Computed values

| Formula | Symmetry | System | Functional | Average volume per atom [A^3/atom] | observed |
|---|---|---|---|---|---|
| BaSiO3 | Pnma | - | r2SCAN+rVV10 | 15.7 | - |
| trigonal Al1 N3 Sc1 Y1 | P3m1 | - | r2SCAN | 11.4 | - |
| PdAgSnSb | P3m1 | - | PW91 | 22.6 | - |
| BiSeCl | Pnma | - | r2SCAN+rVV10 | 26.6 | - |
| cubic PdSe2 | - | - | r2SCAN | 20.2 | PdSe2 (Pbca): volume 21.20 Å³/atom (diffraction) |
| Li4Ni3Mn3O10 | P-1 | - | r2SCAN+rVV10 | 8.6 | - |
| tetragonal Br2 Cs1 F1 | P4/mmm | +3% biaxial strain parallel to (001) | PET-OMAD-S (machine-learned potential) | 34.2 | - |
| cubic Al2 La1 Li1 | Fm-3m | - | r2SCAN | 22.7 | - |
| wurtzite MgSe | - | - | PBEsol | 26.2 | - |
| orthorhombic K4 Rb2 S3 | Ama2 | - | r2SCAN | 31.7 | - |
| cubic GaSb | - | +2.4% biaxial strain parallel to (001) | PBEsol | 29.2 | - |
| hexagonal close-packed Ti | - | at 3 GPa | GFN1-xTB (tight binding) | 17.9 | Ti (P63/mmc) at ambient pressure: volume 17.66 Å³/atom (diffraction) |
| KBiS2 | R-3m | - | PBE | 28.2 | volume 27.18 Å³/atom (293 K, diffraction) |
| cubic Ca1 Cu3 O12 Sn4 | Im-3 | - | r2SCAN | 11.2 | - |
| cubic Li3Bi | Fm-3m | - | LDA | 17.5 | - |
| hexagonal Mo1 N2 Zr1 | P-6m2 | - | PBE | 11.2 | - |
| rock-salt BaS | - | -0.8% biaxial strain parallel to (110) | revTPSS | 32.7 | unstrained BaS (Fm-3m): volume 32.58 Å³/atom (diffraction) |
| K2TlSbI6 | R3 | - | r2SCAN | 47.2 | - |
| monoclinic O5 P1 V1 | C2/m | - | r2SCAN+rVV10 | 12.2 | O5 P1 V1 (Pnma): volume 11.87 Å³/atom (diffraction) |
| rhombohedral Bi3 I1 Te4 | R3m | - | HSE06+D3 | 33.7 | - |
| hexagonal Ba1 Pt1 | P6_3/mmc | - | PBE | 31.0 | volume 30.01 Å³/atom (293 K, diffraction) |
| tetragonal Cd1 Se2 Zn1 | P-4m2 | - | PBEsol | 25.2 | - |
| ZnIBr | P2221 | - | r2SCAN+rVV10 | 32.5 | - |
| cubic Cs3 O4 V1 | I-43m | - | r2SCAN+rVV10 | 23.4 | - |